Simulation summary

beryllium vanadium fluoride (BeVF4) (space group Cmcm) by hybrid DFT (HSE06) → theoretical VBM–CBM gap 4.63 eV
hexagonal BN, complex of a C-for-N substitution and a B-on-N antisite by DFT (r2SCAN) (remark: B_N–C_N(+3) may not be converged) → metastable (3+/2+) thermodynamic transition level above the valence band edge 0.01 eV
Pb3Sn2SeTe4 (space group R-3m) by MACE-MPA-0 (machine-learned potential) → elastic stiffness c44 31.12 GPa, Poisson's ratio (Voigt–Reuss–Hill average) 0.276, polycrystalline longitudinal elastic wave velocity vl 3.008 km s⁻¹, transverse sound velocity vt of the polycrystalline aggregate 1.673 km s⁻¹, Debye temperature (elastic) 172.5 K
magnesium indium gallium oxide (Mg3InGaO6) (space group R3m), for T = 300 K by DFT (r2SCAN) → lattice thermal conductivity 23 W/m·K, κL (isotopically pure) 23 W/m·K, κL at 100 nm grain size 13 W/m·K, phononic thermal diffusivity 8.6 mm²/s, constant-volume volumetric heat capacity ρc_v 2.63 MJ/(m³ K), heat-capacity-weighted phonon–phonon linewidth in per cent of frequency 1.0
tin niobium oxide (SnNb3O6) (space group P63/mcm) by DFT (r2SCAN) → total DOS at the Fermi energy calculated with SOC 0.23 per eV per atom
intermetallic VSn4 (space group Im-3m) by DFT (r2SCAN) → first-neighbor distance r(V–Sn) 2.75 Å
YBi(PO4)2 (space group I-4m2), Bi on Y's site by r2SCAN with HSE06 band edges (remark: further charges may be stable) → zero-phonon transition energy for hole capture by the q = -4 defect 4.53 eV, Franck–Condon shift for hole capture at charge -4 0.88 eV, average phonon energy for hole capture in charge state -4 51 meV, lower bound on the Huang–Rhys factor S for hole capture in charge state -4 17.2, classical nonradiative hole-trapping barrier (defect charge -4 before capture) 3.76 eV, PL peak position for radiative hole capture by the -4 charge state 3.65 eV
intermetallic Ta4Rh5Zn (space group P4/mmm) by DFT (r2SCAN) → theoretical VBM–CBM gap 0.00 eV
iron niobium oxide (FeNbO4) (space group Pnc2) by r2SCAN+U → energy separation to the next valence band of the same spin 0.20 eV
TaO2F (space group Imma) by hybrid DFT (HSE06) → theoretical smallest direct gap 4.093 eV [lab value: TaO2F (perovskite-type with empty A site, Pm-3m): band gap 4.1 eV (powder, diffuse reflectance)]
intermetallic PtAu3 (space group I4/mmm) by DFT (r2SCAN) → n(Pt 5d) per atom summed over filled states 9.2, barycentre of the filled part of the Pt 5d band referenced to the Fermi energy -2.30 eV, n(Au 5d) per atom summed over filled states 9.7, barycentre of the filled part of the Au 5d band referenced to the Fermi energy -4.15 eV
strontium gallium tantalum oxide (SrGaTaO5) (space group C2/c), Ta-on-Ga antisite by r2SCAN with HSE06 band edges (remark: further charges may be stable) → zero-phonon transition energy for hole capture by the q = +1 defect 4.39 eV, Franck–Condon shift for hole capture at charge +1 1.35 eV, average phonon energy for hole capture in charge state +1 71 meV, lower bound on the Huang–Rhys factor S for hole capture in charge state +1 18.9, classical nonradiative hole-trapping barrier (defect charge +1 before capture) 1.72 eV, PL peak position for radiative hole capture by the +1 charge state 3.04 eV
intermetallic Cr2FeGa (space group F-43m) by DFT-PBEsol (remark: doubtful) → lowest ω_opt(Γ) (< 0 if imaginary) 123.5 cm^-1
vanadium chloride (VCl3) (space group P-1) by r2SCAN+U+rVV10 → elastic tensor component C24 -0.2 GPa, elastic tensor component C25 1.7 GPa, elastic tensor component C26 -1.7 GPa, elastic tensor component C34 0.3 GPa, elastic tensor component C35 -0.3 GPa, elastic tensor component C36 -0.7 GPa
strontium tantalum nitride (Sr2TaN3) (space group C2/c), La-for-Sr substitution, Wyckoff position 8f (0.23, 0.12, 0.42), at the chemical potential limit most favorable to the defect by r2SCAN with HSE06 band edges → E_f(q = +1, EF = E_VBM) -2.35 eV
NiO2 (space group R-3m) by r2SCAN+U+rVV10 → electron effective mass for density of states calculations 3.7 mₑ, CB effective density of states at 300 K 1.8e+20 cm⁻³, energy offset of the second conduction band from the first 0.96 eV, hole mass 2.1 mₑ, effective hole mass for density of states calculations 7.7 mₑ, effective density of states in the valence band at 300 K 5.4e+20 cm⁻³
intermetallic Mg2GdPd (space group I4/mmm) by DFT (r2SCAN) → magnetization M 0.00 μB/atom
GaSbTe3 (space group P21/m) by r2SCAN+rVV10 → elastic tensor component C11 60.7 GPa, elastic tensor component C12 21.0 GPa, elastic tensor component C13 13.8 GPa, elastic tensor component C22 62.1 GPa, elastic tensor component C23 8.2 GPa, elastic tensor component C33 24.5 GPa
intermetallic Fe2RuIr9 (space group P4/mmm) by DFT (r2SCAN) → magnetization M 0.00 μB/atom
Al1 Ca5 Nb1 O25 Si5 Ti3 (space group P-1) by DFT (r2SCAN) → ΔE_hull 3 meV/atom, cohesive energy Ec 6.51 eV/atom, crystal density 3.63 g/cm3
ZrCu4Zn (space group F-43m) by DFT (r2SCAN) → elastic tensor component C11 212 GPa, elastic tensor component C12 117 GPa, elastic tensor component C44 80.3 GPa
Ca1 O8 P2 Ti1 (space group C2/c) by DFT (r2SCAN) → bulk modulus B0 79 GPa
intermetallic Nb5W (space group C2/m) by DFT-PBEsol → theoretical VBM–CBM gap 0.00 eV
AgScCr2O8·2H2O (space group P-1) by DFT (r2SCAN) → V/N 11.1 Å³/atom [lab value: volume 11.36 Å³/atom (diffraction)]